Computed values

| compound | space group | system | functional | remark | result | experiment |
|---|---|---|---|---|---|---|
| Na$_3$GaAl$_2$F$_{12}$ | C2 | - | r²SCAN | - | formation energy -3.37 eV atom⁻¹ | - |
| Co$_3$Ru | P6$_3$/mmc | double counting: fixed, kelvin: 600 | PBEsol+DMFT at 600 K with a fixed double counting, paramagnetic | - | DMFT gap in the paramagnetic phase 0.0 eV; DMFT mass enhancement 1.8; coefficient of the T-linear electronic heat capacity per formula unit in DMFT 45.0 mJ/(mol K²); largest long-time local moment (z component, paramagnetic DMFT) 0.6 μ_B; largest DMFT instantaneous local moment m$_{inst}$ along the spin quantisation axis 1.59 μ_B | - |
| ScCu$_2$Si$_2$ | I4/mmm | - | PET-OMAD-S (machine-learned potential) | - | elastic constant C$_{44}$ 66.38 GPa; Hill-averaged Poisson ratio 0.288; polycrystalline longitudinal elastic wave velocity v$_l$ 6.190 km/s; S-wave velocity of the polycrystalline material 3.378 km/s; θ$_D$ from the mean sound velocity 462.5 K | - |
| La$_3$Ga | Pm-3m | - | r²SCAN | - | relative spread of the superconducting gap Δ$_k$ across the Fermi surface in r2SCAN 15 %; clean-limit coherence length (r2SCAN) 4 nm; intrinsic London penetration depth calculated with r²SCAN 101 nm; r2SCAN-calculated λ × mean-squared phonon energy 153 meV²; logarithmic average phonon frequency ω$_{log}$ in r2SCAN 5.1 meV | - |
| NaBiS$_2$ | R-3m | - | PBEsol | - | computed E$_g$^dir 1.547 eV | NaBiS2 (alloy, Fm-3m): band gap = 1.4 eV (nanostructure, optical absorption) |
| (C$_4$H$_5$O$_2$N$_3$)(NH$_3$) | P1 | - | the Bethe-Salpeter equation (on r²SCAN's bands) | - | Bethe-Salpeter binding energy E$_b$ of the first singlet exciton 1.241 eV; E(first bright exciton) − E(S$_1$) 0.000 meV; exchange splitting between the lowest singlet and triplet excitons 1903.5 meV | - |
| Fe2O3 | C2/m | - | r²SCAN+U+rVV10 | - | total magnetic moment per atom 0.00 Bohr magnetons per atom | Fe2O3 (γ (maghemite)): saturation moment per atom = 0.478 μB (0 K) |
| HAlO2 | Pmn21 | +1.5% biaxial strain in the (001) plane | GW (G₀W₀@PBE) | - | computed E$_g$^dir 8.484 eV | - |
| anti-CdCl2-type Cs$_2$O | - | - | r²SCAN+rVV10 | - | density 4.89 g/cm^3; energy above the lowest-energy combination of other phases -151 meV atom⁻¹; atomisation energy per atom 2.66 eV atom⁻¹ | density = 4.65 g/cm³ (hexagonal, 298 K), cohesive energy = 2.58 eV per atom (heats of formation) |
| wurtzite CdS | P6$_3$mc | +1% biaxial strain in the (0001) plane | PBE | - | strain energy E$_s$ 0.823 meV atom⁻¹; average in-plane stress (σ$_{xx}$ + σ$_{yy}$)/2 (tensile > 0) 0.878 GPa | - |
| Ba2La2Cu2Ti2O11 | P4/mmm | - | r²SCAN | - | V/N 12.9 A^3/atom | - |
| Fe | Fm-3m | - | PBEsol | doubtful | V/N 9.9 A^3/atom | volume = 11.58 Å³/atom (diffraction) |